Calculated properties

| compound | space group | functional | calculated least direct gap [eV] | measured |
|---|---|---|---|---|
| La$_{2}$SbS$_{5}$Br | No. 62 | DFT-HSE06 | 2.07 | - |
| ordered Cd$_{0.25}$Zn$_{0.75}$S | No. 215 | DFT-HSE06 | 2.94 | Cd0.25Zn0.75S (alloy, P63mc): band gap 3.2 eV (film, optical absorption) |